Computed values

When C2N2Se3 (Pnma) is measured, the volume is 21.99 Å³/atom (diffraction). When C₂N₂Se₃ in Pnma, No. 62 is calculated with PET-OMAD-S+D3(BJ) (machine-learned potential), the volume per atom is 18.9 Å^3/atom.
When Se replacing P in NaP₁₅ in P1̄, No. 2 (atomic position 2i: 0.11, 0.91, 0.35) is calculated with r2SCAN+rVV10 with HSE06 band edges, the unpaired-electron count n_unp at a net charge of +1 is 0.00, the unpaired-electron count n_unp at a net charge of 0 is 1 and the unpaired-electron count n_unp at a net charge of -1 is 0.00.
We ran HSE06 on Al replacing Mg in ordered Mg₀.₈Zn₀.₂O in C2/m, No. 12 (atomic position 4i: 0.2, 0, 0.8) and found that its E(0/+1) - E_VBM is 5.36 eV and its E_CBM - E(0/+1) is 0.04 eV.
When diamond cubic elemental tin is calculated with LDA, the density of states within about 0.2 eV of the Fermi energy is 0.088 states/eV per atom.